Simulation summary

## orthorhombic W3Mo4 (Fmm2), uniaxially strained by -0.8% along [001]
PBEsol results
volume: 15.5 Å³ per atom

## monoclinic Tl2Ag2TeS4 (C2/m)
r2SCAN results
volume: 24.0 Å³ per atom

## CdIn2S4 (I4/m)
HSE06 results
volume: 26.8 Å³ per atom
measured: CdIn2S4 (Fd-3m): volume 22.48 Å³/atom (diffraction)

## tetragonal Co4Al3Ge (P4/mmm), -3% biaxial strain parallel to (001)
PBEsol results
volume: 11.2 Å³ per atom

## O1-NiO2 (P-3m1), +1.5% uniaxial strain along [1-100]
PET-MAD-S 1.6+D3(BJ) (machine-learned potential) results
volume: 10.0 Å³ per atom

## Hf5C4O (Immm)
MACE-MPA-0 (machine-learned potential) results
volume: 12.4 Å³ per atom

## tetragonal BeZn3O4 (I-42m)
r2SCAN+D3(BJ) results
volume: 10.2 Å³ per atom

## tetragonal Nb2Ru3Al (P4/mmm)
PBEsol results
volume: 14.7 Å³ per atom